r²SCAN gives Hf3Ta2N4 in R-3m (no spin) a theoretical density of 14.42 g cm⁻³, a cohesive energy per atom of 7.55 eV per atom and a D(E_F) of 0.24 per eV per atom.

r²SCAN+U predicts that LaMnO4 in I41/amd has a theoretical density of 4.78 g cm⁻³ and an energy above the convex hull of competing phases of 70 meV/atom.

PET-OMat-S (machine-learned potential) gives SnMg2GeO6 in Cm, #8 (-1.5% biaxial strain in (100), no Poisson relaxation) an elastic strain energy of 4.797 meV/atom and an average of the two in-plane principal stresses (tension taken as positive) of -4.332 GPa.

PBE+D3(BJ) gives a sheet of MgH4ZnO4 in P2/m (2 layers) a cleavage energy of 0.60 J/m².

r²SCAN predicts that alpha-yttrium fluorosulfide has a high-frequency dielectric constant ε_∞ (r2SCAN) of 5.34.

r²SCAN+rVV10 predicts that CsAu3S2 in P-3m1 has a theoretical density of 7.84 g cm⁻³, an energy above the convex hull of competing phases of -30 meV/atom and a cohesive energy per atom of 3.58 eV per atom.

r²SCAN predicts that barium titanate (BaTiO3) in R3m, #160 has an atomic volume of 26.9 Å^3/atom. Experimentally, BaTiO3 (Pm-3m) has a volume of 12.87 Å³/atom (diffraction).

B3LYP-D3(BJ) saddle energies with OrbMol vibrations in transition-state theory gives methyltin bis(dimethylamide) isopropylamide at a temperature of 100 °C a base-10 logarithm of the selectivity for oxide of 8.07.